When rhombohedral Hf₂PS (R3m) is calculated with r²SCAN, the absorption of a small sphere in water (400 to 700 nm) is 24 μm²/μm³ and the absorption of a small sphere in water (700 to 1350 nm) is 5.1 μm²/μm³.

When electrons as charge carriers in orthorhombic BaGe₂O₅ (Cmce) is calculated with HSE06 + SOC, the highest power factor over relaxation time (300 K) is 2.4 ×10¹⁰ W/(m K² s), the highest power factor over relaxation time (600 K) is 7.2 ×10¹⁰ W/(m K² s) and the highest power factor over relaxation time (900 K) is 13 ×10¹⁰ W/(m K² s).

We ran r2SCAN+rVV10 on Na2Sc3Mg3B10 (P3m1) and found that its formation energy is -0.49 eV/atom.

We ran r²SCAN on monoclinic Mg₂Ag₃Zn₂ (C2/m) and found that its absorption of a small sphere in water (400 to 700 nm) is 13 μm²/μm³ and its absorption of a small sphere in water (700 to 1350 nm) is 3.6 μm²/μm³.

When Na6FeS4 (P63mc) is calculated with r²SCAN, the electron density of states mass is 8.9 m_e, the effective density of conduction states at 300 K is 6.6e+20 per cm³, the distance to the next conduction band of its spin is 0.01 eV, the distance to the conduction bottom of the other spin is 0.00 eV, the hole mass is 13 m_e and the hole density of states mass is 9.2 m_e.

We ran r²SCAN on Y4AgIn (P4/mmm) and found that its magnetisation is 0.18 T and its spin polarisation at Fermi level is 12 %.

We ran r2SCAN+rVV10 on monoclinic C₁₄H₁₅NO (Pc) and found that its field gradient Vzz (O) is 14.3 ×10²¹ V/m², its field gradient's asymmetry (O) is 0.71, its quadrupole coupling size (O) is 8.86 MHz, its highest NQR line (O) is 2.46 MHz, its field gradient Vzz (N) is -7.68 ×10²¹ V/m² and its field gradient's asymmetry (N) is 0.29.

When Mg2GaAl3O8 (R3m) (+1.2% biaxial strain in the (10-10) plane) is calculated with HSE, the calculated smallest direct gap is 5.233 eV, the hole mass (harmonic mean over directions) is 1.571 m_e, the energy relative to the unstrained cell is 3.098 meV/atom and the mean in-plane stress, positive in tension is 4.549 GPa.

When Ag2FeGeS4 (I-42m) is calculated with r²SCAN, the bulk over shear modulus is 3.30, the longitudinal sound speed is 4.47 km/s, the transverse sound speed is 2.08 km/s, the mean sound speed is 2.34 km/s, the Debye temperature is 251 K and the minimum lattice thermal conductivity is 0.62 W/(m K).

We ran PET-MAD-S 1.6 (machine-learned potential) on tetragonal VRu₂Zn (P4/mmm) and found that its bulk modulus is 194 GPa.

We ran r²SCAN on Y2RhPtSi4 (Amm2) and found that its formation energy is -1.02 eV/atom.

When a Zr₃In/AlN(10-10) Schottky junction is calculated with r²SCAN, the interface energy is 1.27 J/m².

We ran r2SCAN with HSE06 band edges on O on the Bi site (O_{Bi}) in monoclinic Y₃BiO₃ (C2/m) and found that its unpaired electrons (charge +1) is 0.00, its unpaired electrons (charge 0) is 1 and its unpaired electrons (charge -1) is 0.00.

When chalcostibite CuSbS₂ ((001) in-plane biaxial strain of -2.4%, no out-of-plane cell relaxation) is calculated with DD-r2SCANH, the calculated smallest direct gap is 1.758 eV. Experiment gives unstrained CuSbS2 (orthorhombic chalcostibite, Pnma) a smallest direct gap of 1.41 eV (powder, UV-VIS-NIR diffuse reflectance).

We ran r²SCAN on tetragonal Ti₂NbSi (P4/mmm) and found that its field gradient Vzz (Ti) is -3.71 ×10²¹ V/m², its field gradient's asymmetry (Ti) is 0.01, its quadrupole coupling size (Ti) is 22.1 MHz, its highest NQR line (Ti) is 4.74 MHz, its field gradient Vzz (Nb) is -4.04 ×10²¹ V/m² and its field gradient's asymmetry (Nb) is 0.00.

We ran PBEsol + SOC on tetragonal BaRuIrGe₂ (I-4m2) and found that its plasma energy (a) is 2.9 eV and its plasma energy (c) is 4.4 eV.